DFT results

Task: estimate the r2SCAN result for VNi6Sn [P4/mmm].
Answer: lightness in the CIE L*a*b* color space 86, CIELAB a* -2, CIELAB b* (+ yellow, − blue) 4 and colour coordinate C* (CIELAB) 4

Task: estimate the r2SCAN+rVV10 with HSE06 band edges result for the cubic BaF₂(110)/monoclinic BaBiO₃(111) heterojunction.
Answer: valence band offset (BaF₂ relative to BaBiO₃) -4.91 eV and conduction band offset (BaF₂ relative to BaBiO₃) 3.33 eV

Task: estimate the r2SCAN shifted to the HSE06 gap result for K2YPuO4 [P2/m].
Answer: theoretical absorption onset relative to the band gap 0.03 eV, photon energy hν at the 10 per micron onset of direct absorption 3.32 eV, coefficient of direct absorption for 589 nm light 0.00 per μm and ideal PCE at 0.5 μm absorber thickness (direct transitions only) 8.4 %

Q: What does r2SCAN give for Li1 Lu2 O6 Ru1 [P2₁/c] (remark: doubtful)?
A: The direction-averaged hole mass m_h (harmonic mean) is 2.141 mₑ.

Task: estimate the r2SCAN result for Th2Zn [I4/mcm].
Answer: mean Bader charge on thorium atoms 0.48 e and mean Bader charge on zinc atoms -0.96 e

Task: estimate the r2SCAN result for La3 S6 Sc1 [Pnnm] (at 300 kelvin).
Answer: 50% thermal conductivity accumulation frequency at 100 nm grain size 61 1/cm and 90% thermal conductivity accumulation frequency at 100 nm grain size 149 1/cm

Q: What does r2SCAN give for antiperovskite Ni₃ZnN?
A: The absorption cross section per unit volume of a small sphere in water from 400 to 700 nm is 16 μm²/μm³ and the absorption cross section per unit volume of a small sphere in water from 700 to 1350 nm is 9.5 μm²/μm³.

Q: What does r2SCAN+rVV10 give for orthorhombic Ag₃Sn(001) deposited on tetragonal BaTe₃(101)?
A: The minimum interfacial distance is 2.72 angstrom and the interface dipole barrier is 0.32 eV.

Q: What does r2SCAN give for U3ZrC4 [P2/c]?
A: The avg. Bader vol. (U) is 17.5 Å^3, the avg. Bader vol. (Zr) is 12.4 Å^3 and the avg. Bader vol. (C) is 13.6 Å^3.

Q: What does r2SCAN give for Bi1 Lu1 O4 [C2/c]?
A: The effective LO phonon energy ħω_LO is 50 meV.

Task: estimate the r2SCAN with hybrid band edges result for amorphous Ti0.9Zr0.1O1.71N0.19 on SiGe (remark: a learned potential made the glass; this method failed its lab check).
Answer: electron tunneling barrier 0.428 eV and hole tunneling barrier 2.77 eV

Task: estimate the HSE06 with spin-orbit coupling result for fluorite ThO₂ (with r2SCAN cell and atomic positions).
Answer: theoretical minimum direct energy gap 6.18 eV
As measured, it has a band gap of 5.4 eV (fluorite (cubic), single crystal, spectroscopic ellipsometry).